Calculated properties

HfSnSe4 (space group I-4, tetragonal) by DFT (LDA) → volume 28 Å³/atom
Bi2Te3 (bismuth(III) telluride) (space group R-3m, rhombohedral) by PBE+D3 → volume 35 Å³/atom [experimental value: volume 33.87 Å³/atom (diffraction)]
Cs2CuAgH4 (space group C2, monoclinic) by DFT-r2SCAN → density 4.35 g/cm³, energy above competing phases -4 meV/atom, cohesive energy 2.35 eV/atom
Be2ZnAs2 (space group P-3m1, trigonal) by DFT-r2SCAN → density 5.09 g/cm³, energy above competing phases 78 meV/atom, cohesive energy 3.07 eV/atom, states at Fermi level 0.11 per eV per atom